Computed values

With r2SCAN meta-GGA, we obtain for EuPd in Cmcm a V/N of 24.8 Å^3/atom.
Calculations on NbRhGe in F-43m (+1.5% uniaxial strain along [110]) with r2SCAN meta-GGA yield a V/N of 17.6 Å^3/atom.
With HSE06 hybrid DFT, we obtain for Rb2NaScCl6 in Fm-3m a V/N of 28.5 Å^3/atom.
Calculations on CrNiAs$_{2}$ in P-3m1 with r2SCAN meta-GGA yield a V/N of 15.4 Å^3/atom.
In the lab, unstrained CoSi2 (Fm-3m) shows a volume of 12.87 Å³/atom (diffraction). Calculations on CaF2-type CoSi$_{2}$ (+1% biaxial strain in the (111) plane) with GFN1-xTB (tight binding) yield a V/N of 13.8 Å^3/atom.
In the lab, unstrained ReSTe (F-43m) shows a volume of 21.11 Å³/atom (296 K, diffraction). With DFT (PBEsol), we obtain for ReSTe in F-43m (+3% uniaxial strain along [110]) a V/N of 21.3 Å^3/atom.
Calculations on Ni$_{2}$Rh$_{2}$Ir$_{5}$ in C2/m with r2SCAN meta-GGA yield a V/N of 13.4 Å^3/atom.
Calculations on Sn$_{7}$C in Pmm2 with DFT (PBEsol) yield a V/N of 29.1 Å^3/atom.
With r2SCAN meta-GGA, we obtain for Rb$_{5}$Pu$_{2}$O$_{8}$(O$_{2}$)$_{2}$ in P-1 a V/N of 22.1 Å^3/atom.
With r2SCAN meta-GGA, we obtain for MgIrPdIn in F-43m a V/N of 16.1 Å^3/atom.
Calculations on B$_{2}$Al$_{4}$P$_{5}$As in P3m1 with DFT (PBEsol) yield a V/N of 17.8 Å^3/atom.
Calculations on a randomly substituted solid solution of Ni$_{x}$Co$_{1-x}$Si$_{2}$ (x = 0.476) in Fm-3m with r2SCAN meta-GGA yield a V/N of 12.6 Å^3/atom.
Calculations on PbSbSe2I in C2/m (under 4.5 GPa) with HSE06 hybrid DFT yield a V/N of 29.3 Å^3/atom.
Calculations on Pb4SSe3 in R3m with DFT (PBEsol) yield a V/N of 35.5 Å^3/atom.
Experimentally, unstrained Si3N4 (P63/m) has a volume of 10.39 Å³/atom (200 K, diffraction). With DFT (PBEsol), we obtain for willemite-II Si$_{3}$N$_{4}$ in I-43d (+1% biaxial strain in the (001) plane) a V/N of 9.7 Å^3/atom.
Calculations on CaIn$_{2}$Se$_{4}$ in I422 with r²SCAN+rVV10 yield a V/N of 27.3 Å^3/atom.